{"formula": "monoclinic AgFe₂Cl₈", "sg": "C2/m", "xc": "r2SCAN+U+rVV10", "E_form [eV per atom]": -0.8}
{"formula": "Bi(SeO3)Cl", "sg": "Pnma", "xc": "DFT-r2SCAN", "electron effective mass for density of states calculations [m_e]": 2.1, "Nc at 300 K [cm^-3]": 7.4e+19, "ΔE to next CB [eV]": 0.00, "effective mass of a hole (m*h) [m_e]": 5.0, "density of states effective mass of holes [m_e]": 10, "effective density of states in the valence band at 300 K [cm^-3]": 8.1e+20}
{"formula": "Hf5TiIn4", "sg": "P4/mmm", "xc": "DFT-r2SCAN", "number of 5p electrons per indium atom in filled states": 2.3, "barycentre of the filled part of the In 5p band referenced to the Fermi energy [eV]": -3.16}
{"formula": "cubic Cu(110) on a hexagonal MoTe₂(0001) substrate, lattice match 2", "xc": "r2SCAN+rVV10", "smallest cross-interface atomic separation [Å]": 2.59, "interface dipole [eV]": 0.344}
{"formula": "monoclinic GaHTe", "sg": "Cm", "xc": "r2SCAN+rVV10", "mean Bader atomic volume of gallium [Å3]": 19.9, "mean Bader atomic volume of hydrogen [Å3]": 10.1, "mean Bader atomic volume of tellurium [Å3]": 42.9}
{"formula": "tetragonal SrMn₂AsP", "sg": "I4mm", "case": "at T = 600 K", "xc": "DFT-r2SCAN", "lattice thermal conductivity (kL) [W m-1 K-1]": 1.7, "monoisotopic lattice thermal conductivity [W m-1 K-1]": 1.7, "lattice thermal conductivity including grain-boundary scattering (100 nm grains) [W m-1 K-1]": 1.4, "thermal diffusivity α (lattice only) [mm²/s]": 0.87, "ρc_v [MJ/(m³ K)]": 1.96, "anharmonic phonon line width in % of frequency (heat-capacity-weighted average)": 3.4}
{"formula": "YScO3", "sg": "P63cm", "case": "interstitial Y", "xc": "r2SCAN with HSE06 band edges", "remark": "further charges may be stable", "N_unpaired (q = +3)": 0.00, "N_unpaired (q = +2)": 1}
{"formula": "tetragonal Co₂Ni₃Cu", "sg": "P4/mmm", "xc": "DFT-r2SCAN", "Fermi-level density of states [per eV per atom]": 0.72}
{"formula": "SrBiSbO6", "sg": "P-31c", "xc": "DFT-r2SCAN", "number of 6s electrons per bismuth atom in filled states": 1.0, "centre of gravity of the occupied Bi 6s states with respect to the top of the valence band [eV]": -8.44, "number of 6p electrons per bismuth atom in filled states": 1.1, "centre of gravity of the occupied Bi 6p states with respect to the top of the valence band [eV]": -3.50, "number of 5s electrons per antimony atom in filled states": 0.7, "centre of gravity of the occupied Sb 5s states with respect to the top of the valence band [eV]": -7.08}
{"formula": "amorphous aluminum hafnium lanthanum oxide (Al₀.₇₇Hf₀.₁₄La₀.₀₉O₁.₅₇)", "xc": "DFT-r2SCAN", "remark": "a learned potential made the glass", "zero-frequency dielectric constant": 11.563}
{"formula": "AgMoO3F", "sg": "P21/m", "xc": "DFT-r2SCAN", "vibrational Helmholtz energy A_vib at 50 K [meV atom⁻¹]": 59, "vibrational Helmholtz energy A_vib at 100 K [meV atom⁻¹]": 56, "vibrational Helmholtz energy A_vib at 200 K [meV atom⁻¹]": 41, "vibrational Helmholtz energy A_vib at 298 K [meV atom⁻¹]": 19, "vibrational Helmholtz energy A_vib at 600 K [meV atom⁻¹]": -88, "vibrational Helmholtz energy A_vib at 1000 K [meV atom⁻¹]": -286}
{"formula": "P4/mmm TaRu(101) on Fm-3m CeO2(110)", "xc": "r2SCAN+rVV10 with HSE06 band edges", "remark": "this method failed a lab check: a barrier's change between two metals on one substrate", "electron injection barrier [eV]": 0.682, "hole injection barrier [eV]": 2.80}
{"formula": "B11 TiCu", "case": "(001) surface plane, Cu termination above Ti", "xc": "DFT-r2SCAN", "average surface stress (fxx + fyy)/2 (positive in tension) [N/m]": 3.4}
{"formula": "tetragonal TiCo₂Pt", "sg": "P4/mmm", "xc": "DFT-r2SCAN", "λ_dip (reflectance) [nm]": 460, "minimum reflectance of the dip [%]": 62}
{"formula": "orthorhombic HgCl₂·H₂O", "sg": "Cmc2₁", "xc": "r2SCAN+rVV10", "ΔE_hull [meV atom⁻¹]": 80, "E_coh [eV per atom]": 2.69, "crystallographic density Dx [g/cm³]": 4.48, "ΔHf (incl. SOC) [eV per atom]": -0.871}
{"formula": "HfZr3O8", "sg": "I-42m", "case": "electrons", "xc": "HSE06+SOC", "peak thermoelectric power factor per relaxation time at 300 K [×10¹⁰ W/(m K² s)]": 6.0, "peak thermoelectric power factor per relaxation time at 600 K [×10¹⁰ W/(m K² s)]": 23, "peak thermoelectric power factor per relaxation time at 900 K [×10¹⁰ W/(m K² s)]": 41}
{"formula": "monoclinic Cs₂Li₂UTe₄", "sg": "C2/m", "xc": "r2SCAN+rVV10", "b-axis hole mass mh,b [m_e]": 0.37, "effective mass of holes at an angle of 25° to [101] [m_e]": 18}
{"formula": "In15Bi", "sg": "P-6m2", "xc": "DFT-r2SCAN", "imaginary part of the interband dielectric function at 3 eV": 4.1, "imaginary part of the interband dielectric function at 5 eV": 1.1}
{"formula": "tetragonal Mn₂ZrGe₄O₁₂", "sg": "P4/nbm", "xc": "r2SCAN+U and HSE06", "ε_inf": 3.52, "ionic dielectric constant": 8.40, "refractive index": 1.88, "birefringence": 0.006, "normal-incidence reflectivity from ε∞": 0.093, "electronic polarizability [Å³ per formula unit]": 24.9}
{"formula": "orthorhombic Ba₂SrAs₄", "sg": "Fdd2", "case": "hole self-trapping", "xc": "r2SCAN+rVV10", "remark": "no self-trapped carrier was found", "polaron binding energy [eV]": 0.00}
{"formula": "Li4YNp3S8", "sg": "R-3m", "xc": "DFT-r2SCAN", "effective density of states in the valence band at 300 K [cm^-3]": 9.1e+19, "valence-band separation Ev1 − Ev2 within the VBM spin channel [eV]": 0.00, "energy separation between the spin-up and spin-down valence-band maxima [eV]": 2.19}
{"formula": "orthorhombic BiSbSe3", "sg": "Pnma", "case": "interstitial Bi, in the growth that favours it most", "xc": "r2SCAN+rVV10 with HSE06 band edges", "remark": "further charges may be stable", "formation energy at the VBM for charge state +1 [eV]": 0.98}
{"formula": "La2MoN3", "sg": "Immm", "xc": "DFT-r2SCAN", "cell volume per atom [Å3/atom]": 16}
{"formula": "trigonal BaCu₄S₄", "sg": "P-3m1", "xc": "DFT-r2SCAN", "cell volume per atom [Å3/atom]": 18}
{"formula": "triclinic C₁₄H₁₈Cl₂N₂Pd", "sg": "P-1", "xc": "r2SCAN+rVV10 shifted to the HSE06 gap", "refractive index for 589 nm light polarised at an angle of 27° to the b-axis": 1.69, "refractive index at 589 nm in a direction 47° from the a axis": 1.84, "refractive index at 589 nm in a direction 48° from the a axis": 1.90}
{"formula": "TiO2(B)", "sg": "C2/m", "case": "-0.5% uniaxial strain along [100]", "xc": "DFT-PBEsol", "cell volume per atom [Å3/atom]": 12, "measured": "unstrained TiO2 (P42/mnm): volume 10.39 Å³/atom (300 K, diffraction)"}
{"formula": "bixbyite-type thulium sesquisulfide", "xc": "DFT-r2SCAN", "stiffness coefficient c11 [GPa]": 112, "stiffness coefficient c12 [GPa]": 54.2, "stiffness coefficient c44 [GPa]": 33.0}
{"formula": "rhombohedral Ba₃AgSbO₆", "sg": "R-3c", "xc": "DFT-r2SCAN", "absolute value of eQV_zz/h at the oxygen nucleus [MHz]": 4.20, "highest-frequency O NQR line [MHz]": 1.22}
{"formula": "tetragonal Y₂FeCoSi₂", "sg": "P-4m2", "xc": "DFT-r2SCAN", "magnetic moment per atom [μB per atom]": 0.1}
{"formula": "monoclinic Ba₃(SeO₃)₂I₂", "sg": "C2/c", "xc": "DFT-r2SCAN", "number of 5p electrons per barium atom in filled states": 5.9, "centre of gravity of the occupied Ba 5p states with respect to the top of the valence band [eV]": -11.17, "number of 4p electrons per selenium atom in filled states": 2.1, "centre of gravity of the occupied Se 4p states with respect to the top of the valence band [eV]": -4.82, "number of 5p electrons per iodine atom in filled states": 5.7, "centre of gravity of the occupied I 5p states with respect to the top of the valence band [eV]": -0.90}
{"formula": "C15 TaV₂", "sg": "Fd-3m", "case": "Ru(V) defect, 1/16 substitution", "xc": "DFT-r2SCAN", "substitution energy [eV]": -2.1}
{"formula": "orthorhombic germanium difluoride", "sg": "Pnma", "xc": "r2SCAN+rVV10", "stiffness coefficient c44 [GPa]": 10.8, "stiffness coefficient c55 [GPa]": 12.5, "stiffness coefficient c66 [GPa]": 17.1}